First-principles data

Compound; Space group; System; Method; V/N [Å³ per atom]; observed
Bi2Gd2Cs2S; I4/mmm, #139; -; r2SCAN+rVV10; 39.4; -
BeAg2GeSe4; I-4, #82; -; r2SCAN+rVV10; 22.7; -
GaRbCs2Sb2; Ibam, #72; -; r2SCAN+rVV10; 42.0; -
Nb13CuO33; C2/m, #12; +4.5% biaxial strain in the (100) plane; HSE06 hybrid DFT; 14.8; unstrained Nb13CuO33 (C2/m): volume = 14.04 Å³/atom (294 K, diffraction)
CoTa7; Im-3m, #229; -; PET-OMat-S (machine-learned potential); 17.3; -
Ga2Al2WCrTi4; Pm, #6; 4 + 4 superlattice; DFT (PBEsol); 15.6; -
MgSr5O6; C2/m, #12; -; MACE-MPA-0 (machine-learned potential); 16.4; -
Se; C2221, #20; -; r2SCAN+rVV10; 29.2; Se (P21/c): volume = 29.81 Å³/atom (299 K, diffraction)
Al3In3As2Sb4; P3m1, #156; -; HSE06 hybrid DFT; 29.9; -
Ni4Ca4Si3; Cmcm, #63; -; r2SCAN meta-GGA; 18.6; -
rhombohedral GeTe; -; -0.8% biaxial strain in the (10-10) plane; PET-OMAD-S (machine-learned potential); 25.9; unstrained GeTe (Fm-3m): volume = 27.27 Å³/atom (diffraction)
Sc3RbSe4; P63/mmc, #194; -; r2SCAN meta-GGA; 23.8; -